Simulation summary

HSE06+D3 gives orthorhombic SiS2 (Ibam) a maximum phonon frequency ω_max at Γ (HSE06, no NAC) of 643 cm^-1, a fraction of the total IR intensity in the strongest line (HSE06) of 78 %, an IR intensity of the strongest mode (HSE06) of 880 km/mol per formula unit, a volume-normalized sum of all IR mode intensities calculated with HSE06 of 16.24 km/mol per Å³ and a ν (strongest IR line, HSE06) of 486 cm^-1. Experiment gives it a highest zone-centre phonon of 630 cm⁻¹ (bulk chain structure of edge-sharing tetrahedra, Raman).

HSE gives CaLaO2(O2) (Cm) a maximum phonon frequency ω_max at Γ (HSE06, no NAC) of 1269 cm^-1, a Raman scattering efficiency of the strongest peak above 50 cm⁻¹ (HSE06) of 282.2 10⁻⁹ per cm and steradian, a HSE06-calculated total Raman efficiency S_tot for shifts above 50 cm⁻¹ without LO lines of 1106.5 10⁻⁹ per cm and steradian, a HSE06 area fraction of the strongest peak in the Raman spectrum of 26 % and a dominant Raman peak frequency from the HSE06 hybrid functional of 1269 cm^-1.

HSE gives trigonal Li₃LaBi₂ (P-3m1) a maximum phonon frequency ω_max at Γ (HSE06, no NAC) of 352 cm^-1, an IR intensity of the strongest mode (HSE06) of 1056 km/mol per formula unit, a volume-normalized sum of all IR mode intensities calculated with HSE06 of 16.93 km/mol per Å³, a fraction of the total IR intensity in the strongest line (HSE06) of 43 % and a ν (strongest IR line, HSE06) of 183 cm^-1.

HSE06+D3 gives rhombohedral YbPSe₃ (R-3) a maximum phonon frequency ω_max at Γ (HSE06, no NAC) of 517 cm^-1, a fraction of the total IR intensity in the strongest line (HSE06) of 68 %, an IR intensity of the strongest mode (HSE06) of 424 km/mol per formula unit, a volume-normalized sum of all IR mode intensities calculated with HSE06 of 4.96 km/mol per Å³ and a ν (strongest IR line, HSE06) of 461 cm^-1.